DFT results

Compound & Symmetry & Case & expt. & Functional & Result \\
\hline
Ba₂NiZn₄ & I4/mmm & - & - & r2SCAN & formation energy relative to the convex hull 86 meV per atom; cohesive energy Ec 2.23 eV/atom; electronic density of states at the Fermi level N(EF) 0.70 per eV per atom; bare Sommerfeld coefficient 11.55 mJ/(mol K²); ρ 5.23 g/cm^3 \\
Sc₆PdAl₅ & Cmmm & - & - & r2SCAN & formation energy relative to the convex hull 41 meV per atom; cohesive energy Ec 4.38 eV/atom; electronic density of states at the Fermi level N(EF) 0.61 per eV per atom; bare Sommerfeld coefficient 17.4 mJ/(mol K²); ρ 3.70 g/cm^3 \\
HfTiSbP & P-3m1 & - & - & r2SCAN & formation energy relative to the convex hull 8 meV per atom; cohesive energy Ec 5.30 eV/atom; electronic density of states at the Fermi level N(EF) 0.29 per eV per atom; bare Sommerfeld coefficient 2.72 mJ/(mol K²); ρ 8.16 g/cm^3; ΔHf (incl. SOC) -1.053 eV/atom \\
HfTiZnIn & P4mm & - & - & PBEsol+DMFT & electronic specific-heat coefficient γ 12.324 mJ/(mol K²) \\
V₄ZnC₂S & P-6m2 & - & - & PBEsol+DMFT & electronic specific-heat coefficient γ 15.352 mJ/(mol K²) \\
ScCu8Zn4 & I4/mmm & - & - & r2SCAN & formation energy relative to the convex hull 55 meV per atom; cohesive energy Ec 3.27 eV/atom; electronic density of states at the Fermi level N(EF) 0.38 per eV per atom; bare Sommerfeld coefficient 11.6 mJ/(mol K²); ρ 7.93 g/cm^3 \\
Zr₃Co₃NiSn₃ & P3m1 & double counting: fixed, bands: r2scan, kelvin: 600 & - & r2SCAN+DMFT at 600 K with a fixed double counting & magnetic-ion share of the DMFT DOS at the gap edge where that share is smaller (0 if gapless or if a wide band sets the gap) 0.00 %; electronic heat capacity coefficient by DMFT 61 mJ/(mol K²) \\
GaS & R-3m & - & GaS (P63/mmc): standard entropy 57.1 J/(mol K) (298 K, low-temperature calorimetry) & r2SCAN+rVV10 & phonon contribution to the entropy (T = 50 K) 5.6 J/(mol K); phonon contribution to the entropy (T = 100 K) 17.6 J/(mol K); phonon contribution to the entropy (T = 200 K) 40.0 J/(mol K); phonon contribution to the entropy (T = 298 K) 57.0 J/(mol K); phonon contribution to the entropy (T = 600 K) 89.8 J/(mol K); phonon contribution to the entropy (T = 1000 K) 114.8 J/(mol K) \\
CrZrSe₄ & P2/m & - & - & r2SCAN+rVV10 & formation energy relative to the convex hull 88 meV per atom; cohesive energy Ec 4.49 eV/atom; electronic density of states at the Fermi level N(EF) 0.42 per eV per atom; bare Sommerfeld coefficient 5.94 mJ/(mol K²); ρ 5.58 g/cm^3 \\
PrMo₂Si₂C & P4/mmm & - & - & PBEsol+DMFT & electronic specific-heat coefficient γ 7.908 mJ/(mol K²) \\
V₃CoIr₆ & P2₁/m & - & - & r2SCAN & formation energy relative to the convex hull 58 meV per atom; cohesive energy Ec 6.61 eV/atom; electronic density of states at the Fermi level N(EF) 0.57 per eV per atom; bare Sommerfeld coefficient 13.5 mJ/(mol K²); ρ 16.76 g/cm^3; ΔHf (incl. SOC) -0.456 eV/atom \\
TlMgRu₂O₈ & C2/m & - & - & r2SCAN & formation energy relative to the convex hull 124 meV per atom; cohesive energy Ec 4.45 eV/atom; electronic density of states at the Fermi level N(EF) 0.30 per eV per atom; bare Sommerfeld coefficient 8.6 mJ/(mol K²); ρ 4.73 g/cm^3; ΔHf (incl. SOC) -1.172 eV/atom \\
KCuCoSe₃ & P2₁/m & - & - & r2SCAN & formation energy relative to the convex hull 52 meV per atom; cohesive energy Ec 3.41 eV/atom; electronic density of states at the Fermi level N(EF) 0.50 per eV per atom; bare Sommerfeld coefficient 7.02 mJ/(mol K²); ρ 5.10 g/cm^3 \\
La₂CuInS₅ & Pnma & - & - & r2SCAN & CV at 50 K 64.8 J/(mol K); CV at 100 K 135.9 J/(mol K); CV at 200 K 193.5 J/(mol K); CV at 298 K 208.8 J/(mol K); CV at 600 K 220.5 J/(mol K); CV at 1000 K 223.2 J/(mol K) \\
NiRh2O6 & P-31m & - & - & r2SCAN+U & formation energy relative to the convex hull 115 meV per atom; electronic density of states at the Fermi level N(EF) 0.43 per eV per atom; bare Sommerfeld coefficient 9.18 mJ/(mol K²); ρ 6.43 g/cm^3 \\
Ca₂LaBiN & P4/mmm & - & - & r2SCAN+rVV10 & formation energy relative to the convex hull 59 meV per atom; cohesive energy Ec 4.38 eV/atom; electronic density of states at the Fermi level N(EF) 0.45 per eV per atom; bare Sommerfeld coefficient 5.35 mJ/(mol K²); ρ 6.02 g/cm^3; ΔHf (incl. SOC) -1.166 eV/atom \\
CuAlCOCl₄ & P-1 & - & - & r2SCAN+rVV10 & phonon contribution to the entropy (T = 50 K) 44.0 J/(mol K); phonon contribution to the entropy (T = 100 K) 104.8 J/(mol K); phonon contribution to the entropy (T = 200 K) 196.8 J/(mol K); phonon contribution to the entropy (T = 298 K) 261.6 J/(mol K); phonon contribution to the entropy (T = 600 K) 387.2 J/(mol K); phonon contribution to the entropy (T = 1000 K) 484.0 J/(mol K) \\
La₄Al₃FeC₄N₄ & I-42m & - & - & PBEsol+DMFT & electronic specific-heat coefficient γ 33.17 mJ/(mol K²) \\
AsTe₂ & C2/m & - & - & r2SCAN+rVV10 & formation energy relative to the convex hull 58 meV per atom; cohesive energy Ec 2.64 eV/atom; electronic density of states at the Fermi level N(EF) 0.37 per eV per atom; bare Sommerfeld coefficient 2.64 mJ/(mol K²); ρ 6.21 g/cm^3; ΔHf (incl. SOC) 0.051 eV/atom \\
hR6-CaSi₂ & - & - & density 2.5 g/cm³ (C12) & r2SCAN & formation energy relative to the convex hull 0.0 meV per atom; cohesive energy Ec 4.24 eV/atom; electronic density of states at the Fermi level N(EF) 0.15 per eV per atom; bare Sommerfeld coefficient 1.05 mJ/(mol K²); ρ 2.44 g/cm^3 \\
Ta₂MnFe & P4/mmm & - & - & r2SCAN & formation energy relative to the convex hull 33 meV per atom; cohesive energy Ec 6.03 eV/atom; electronic density of states at the Fermi level N(EF) 0.61 per eV per atom; bare Sommerfeld coefficient 5.80 mJ/(mol K²); ρ 13.82 g/cm^3; ΔHf (incl. SOC) -0.093 eV/atom \\
LaTi₂Zn & P4/mmm & constrained to the LaSc₂Zn lattice & - & PBEsol+DMFT & electronic specific-heat coefficient γ 26.916 mJ/(mol K²) \\
La₂ScVO₆ & P2₁/c & - & - & r2SCAN+U & CV at 50 K 31 J/(mol K); CV at 100 K 85 J/(mol K); CV at 200 K 164 J/(mol K); CV at 298 K 201 J/(mol K); CV at 600 K 235 J/(mol K); CV at 1000 K 244 J/(mol K) \\
CaMg₃Sn₂ & C2/m & - & - & r2SCAN & formation energy relative to the convex hull 105 meV per atom; cohesive energy Ec 2.64 eV/atom; electronic density of states at the Fermi level N(EF) 0.34 per eV per atom; bare Sommerfeld coefficient 4.74 mJ/(mol K²); ρ 3.70 g/cm^3; ΔHf (incl. SOC) -0.351 eV/atom \\
Y₆Mg₂₃Ru & Fm-3m & - & - & r2SCAN & formation energy relative to the convex hull 0.0 meV per atom; cohesive energy Ec 2.46 eV/atom; electronic density of states at the Fermi level N(EF) 0.67 per eV per atom; bare Sommerfeld coefficient 47.1 mJ/(mol K²); ρ 2.71 g/cm^3 \\
W2TiB2 & P4/mbm & - & - & PBEsol+DMFT & electronic specific-heat coefficient γ 2.920 mJ/(mol K²) \\
CsHgAsS₃ & P2₁/c & - & - & r2SCAN+rVV10 & CV at 50 K 66.6 J/(mol K); CV at 100 K 100.2 J/(mol K); CV at 200 K 129.6 J/(mol K); CV at 298 K 139.8 J/(mol K); CV at 600 K 147.0 J/(mol K); CV at 1000 K 148.8 J/(mol K) \\
YIrZn & Pnma & - & - & r2SCAN & formation energy relative to the convex hull 0.0 meV per atom; cohesive energy Ec 4.99 eV/atom; electronic density of states at the Fermi level N(EF) 0.47 per eV per atom; bare Sommerfeld coefficient 3.30 mJ/(mol K²); ρ 10.19 g/cm^3; ΔHf (incl. SOC) -0.728 eV/atom \\
Ti2Rh & Cmcm & - & Ti2Rh (phase not stated): Sommerfeld coefficient 4.74 mJ/(mol K²) (low-temperature specific heat), density 6.76 g/cm³ & r2SCAN & formation energy relative to the convex hull 46 meV per atom; cohesive energy Ec 5.56 eV/atom; electronic density of states at the Fermi level N(EF) 0.77 per eV per atom; bare Sommerfeld coefficient 5.43 mJ/(mol K²); ρ 7.21 g/cm^3 \\
CaZnNiF₆ & P4₂nm & - & - & r2SCAN+U & phonon contribution to the entropy (T = 50 K) 15.3 J/(mol K); phonon contribution to the entropy (T = 100 K) 57.6 J/(mol K); phonon contribution to the entropy (T = 200 K) 148.5 J/(mol K); phonon contribution to the entropy (T = 298 K) 220.5 J/(mol K); phonon contribution to the entropy (T = 600 K) 365.4 J/(mol K); phonon contribution to the entropy (T = 1000 K) 477.0 J/(mol K) \\
Ca₂LaCo₄Ga₂ & C2/m & - & - & r2SCAN & formation energy relative to the convex hull 139 meV per atom; cohesive energy Ec 3.79 eV/atom; electronic density of states at the Fermi level N(EF) 0.51 per eV per atom; bare Sommerfeld coefficient 10.89 mJ/(mol K²); ρ 5.68 g/cm^3 \\
Ba2H3I & P-3m1 & - & - & r2SCAN & CV at 50 K 51.0 J/(mol K); CV at 100 K 68.4 J/(mol K); CV at 200 K 87.0 J/(mol K); CV at 298 K 105.0 J/(mol K); CV at 600 K 133.2 J/(mol K); CV at 1000 K 142.8 J/(mol K) \\